- EuHfZr2N4 (space group R3m): DFT-r2SCAN bulk modulus B 213 GPa
- Ti6ZnSn (space group P-6m2): DFT-r2SCAN bulk modulus B 114 GPa
- TlBiSe2 (thallium bismuth diselenide) (space group R-3m): DFT-PBEsol bulk modulus B 43 GPa; vs expt.: bulk modulus = 35.1 GPa (powder, equation of state under pressure)
- ZrNbAlC (space group P-3m1): DFT-r2SCAN bulk modulus B 153 GPa